First-principles data

| Formula | Space group | System | observed | Method | Remark | Result |
|---|---|---|---|---|---|---|
| cadmoindite (CdIn2S4) | - | - | - | PET-MAD-S 1.6 (machine-learned potential) | - | directionally averaged lattice thermal conductivity κL at 300 K 4.418 W m-1 K-1; orientation-averaged phonon thermal conductivity at 300 K for isotopically pure material 4.436 W m-1 K-1 |
| ScAlO3 | R3c | +3% biaxial strain in the (0001) plane | - | DFT-PBE | without LO-TO splitting | top zone-centre optical mode 645 1/cm |
| NiSi3P4 | I-42m | - | volume = 17.22 Å³/atom (diffraction) | PET-OMat-S+D3(BJ) (machine-learned potential) | - | volume 17.0 Å3/atom |
| NbS2Cl2 | C2/m | - | - | r²SCAN+D4 | - | magnetic moment per atom 0.00 μ_B/atom |
| Al2CrO4 | I41/amd | - | - | r²SCAN+U | - | ρ 4.14 g/cm³; energy relative to the most stable decomposition products 155 meV per atom |
| 3R-MoS2 | - | 2D form, 1L | - | PBE+D3(BJ) | - | calculated smallest direct gap 1.778 eV |
| TiF2 | Fm-3m | - | volume = 11.42 Å³/atom (diffraction) | CHGNet 0.3.0 (machine-learned potential) | - | volume 11.6 Å3/atom |
| α-Sn | Fd-3m | under uniaxial strain of +2% in the [111] direction, other dimensions fixed | Sn (alpha-Sn, diamond structure, Fd-3m): highest zone-centre phonon = 197 cm⁻¹ (film, Raman spectroscopy) | DFT-PBEsol | without LO-TO splitting | top zone-centre optical mode 178 1/cm |